r²SCAN predicts that Y2PdAu (Amm2) has a mean Bader basin volume (Y) of 16.2 Å³, a mean Bader basin volume (Pd) of 29.0 Å³ and a mean Bader basin volume (Au) of 30.9 Å³.
r2SCAN+rVV10 gives TmTl(110) with a Sb(0001) overlayer a work of separation of 0.95 J/m², a shortest distance across of 3.01 Å and a contact potential of 0.22 eV.
r²SCAN predicts that Sr3Au9Ge2 (#58) has a states at the Fermi level of 0.38 per eV per atom.
r²SCAN predicts that a configurationally random alloy of CaMoxSe1−xO4 (x = 0.25) (#88) has a volume of 12.5 Å³/atom.
r²SCAN predicts that CuU3O10 (#2) has an energy above hull of 0.0 meV/atom, a cohesive energy of 6.37 eV/atom, a density of 7.56 g/cm³ and a formation energy with spin-orbit coupling of -2.925 eV/atom.
r2SCAN+rVV10 gives rhombohedral Al2O3(0001) with a HgF2(111) overlayer a work of separation of 1.62 J/m², a shortest distance across of 1.73 Å and an interface dipole of 0.517 eV.
r²SCAN predicts that Cr5As4 (#87) has an elastic constant (C16) of 9.6 GPa.
r²SCAN gives LuNiGe (#62) a unscreened plasma energy of free electrons of 3.81 eV, a least unscreened plasma energy over polarisations of 3.29 eV, a lowest plasmon of 16.59 eV, a sunlight absorbed by an opaque piece of 50 %, a daylight through a 10 nm film of 30 % and a width of hyperbolic range of 0.00 eV.
r²SCAN predicts that CaRu2B6 (#71) has a states at the Fermi level of 0.38 per eV per atom.
When MgFe2O4 (inverse spinel, Fd-3m) is measured, the bulk modulus is 182 GPa (powder). r2SCAN+U gives inverse spinel magnesium ferrite (#74) a bulk modulus of 184 GPa.
r2SCAN+D3(BJ) gives LuGaAl2O6 (R3m) a lowest optical phonon at the zone centre (negative if imaginary) of 91.26 cm⁻¹, a mean electronic relative permittivity of 3.605, a long-wavelength refractive index (mean over directions) of 1.899 and a birefringence (extraordinary less ordinary index) of -0.050.
r2SCAN+rVV10 predicts that a neutral Sr monovacancy in Sr2CaP4 (#43) (Sr-rich) has a change of net moment of 0.0 μB.